Calculated properties

Compound	Symmetry	Case	Theory	Remark	Result	experimental value
C$_{5}$H$_{11}$KO$_{8}$S	No. 4	-	r2SCAN+rVV10	-	B$_{0}$ 26 GPa	-
MgMnTeO$_{6}$	No. 149	-	r2SCAN+U and HSE06	-	centre of the most intense infrared absorption band 499 cm^-1; infrared intensity I$_{IR}$ of the strongest IR-active phonon 3253 km/mol; summed IR intensity ΣI_IR 6812 km/mol; ω$_{LO}$,max 757 cm^-1	-
Ge$_{5}$Te$_{7}$	No. 12	-	r2SCAN	doubtful	density of states within about 0.4 eV of the Fermi energy 0.510 states/eV per atom	-
Cs3WF7	P4/mbm	-	r2SCAN+U	-	theoretical minimum direct band gap 2.36 eV; theoretical energy gap including spin-orbit interaction 2.26 eV	-
Te$_{2}$SeO$_{7}$	No. 31	-	r2SCAN+rVV10	-	magnetization M 0.00 μB per atom	-
Cu$_{6}$Zn$_{2}$Ge	No. 2	-	r2SCAN	-	CIE L* 87; CIELAB a* 2; color parameter b* 7; colour coordinate C* (CIELAB) 7	-
CdInPSe	R3m	-	MACE-MPA-0 (machine-learned potential)	-	volume per atom 27.9 Å^3/atom	-
BN	No. 42	-	r2SCAN+rVV10	-	EFG V$_{zz}$ (B) 2.93 ×10²¹ V/m²; EFG asymmetry (B) 0.00; absolute value of eQV_zz/h at the boron nucleus 2.87 MHz; highest ν$_{NQR}$(B) 1.44 MHz; EFG V$_{zz}$ (N) -0.21 ×10²¹ V/m²; EFG asymmetry (N) 0.05	BN (P63/mmc): quadrupole coupling = 2.922 MHz (for B, for ¹¹B, at room temperature, by nuclear quadrupole resonance, on a flake about 30 nm thick)
SrScSn	No. 129	-	r2SCAN	-	formation energy from the elements -0.71 eV/atom	-
La5Ir2Ag	I4/mcm	-	r2SCAN	-	⟨q$_{Bader}$⟩(La) 1.13 e; ⟨q$_{Bader}$⟩(Ir) -2.04 e; ⟨q$_{Bader}$⟩(Ag) -1.56 e	-
La3Te4	I-43d	-	r2SCAN+rVV10	-	phonon cut-off frequency ν$_{max}$ 135 cm^-1; average phonon frequency ⟨ω⟩ 93 cm^-1; first-moment Debye temperature 178 K; widest gap in the phonon density of states 0 cm^-1; zero-point energy correction 17.3 meV atom⁻¹; constant-volume specific heat capacity at 298 K 0.185 J g⁻¹ K⁻¹	Debye temperature = 205 K (calorimetric, low-temperature heat capacity)
MgGa$_{3}$	No. 221	-	r2SCAN	-	interband ε$_{2}$ at 0.5 eV 146; interband ε$_{2}$ at 0.75 eV 109; interband ε$_{2}$ at 1 eV 111; interband ε$_{2}$ at 1.25 eV 69; interband ε$_{2}$ at 1.5 eV 38; interband ε$_{2}$ at 2 eV 16	-
Sr$_{6}$Sc$_{2}$Al$_{4}$O$_{15}$	No. 5	-	r2SCAN	-	avg. on-site spring constant k of Sr 115 N/m; avg. on-site spring constant k of Sc 266 N/m; avg. on-site spring constant k of Al 471 N/m; avg. on-site spring constant k of O 210 N/m	-
57R-SiC	-	(10-11)-oriented surface, SiC termination above SiC, SiC and Si$_{2}$C$_{2}$, from the bulk band edges	HSE06	-	CBM depth below vacuum 3.45 eV	SiC (4H, P63mc): surface electron affinity = 3.2 eV
perovskite YCrO$_{3}$	-	-	HSE06	-	high-frequency dielectric constant 4.60; refractive index (RI) 2.14; optical anisotropy Δn 0.034; normal-incidence reflectance below the band gap 0.132; α$_{e}$ 7.13 Å³ per formula unit	-
YSc$_{4}$Ga$_{5}$	No. 123	-	r2SCAN	-	DOS(E$_{F}$) 0.41 per eV per atom	-